La3Ag4Zn4 in Immm; r2SCAN meta-GGA; resistivity times mean free path along worst axis 17.0 ×10⁻¹⁶ Ω m²
Sc2Au6In in C2/m; r2SCAN meta-GGA; elastic constant (C11) 208 GPa; elastic constant (C12) 76.2 GPa; elastic constant (C13) 107 GPa; elastic constant (C22) 180 GPa; elastic constant (C23) 80.8 GPa; elastic constant (C33) 198 GPa
CdPb₂O₂At₂ in C2/m; r2SCAN+rVV10; electron mass (along b) 0.29 m_e; electron mass (at 12° from a) 0.40 m_e; electron mass (at 12° from the normal to the ab plane) 1.3 m_e
Ag₂GeS₃ in Cmc2₁; HSE06 hybrid DFT; lattice constant a 11.95 Å; lattice constant b 7.056 Å; lattice constant c 6.440 Å; density 4.705 g/cm³; mean distance to the nearest neighbour 2.311 Å; shortest distance from Ge to its first shell of neighbours 2.170 Å [measured: a = 11.788, b = 7.075, c = 6.343 Å (300 K, synchrotron powder XRD, on the paper's own axes), density = 4.828 g/cm³ (orthorhombic, calculated from lattice parameters, X-ray)]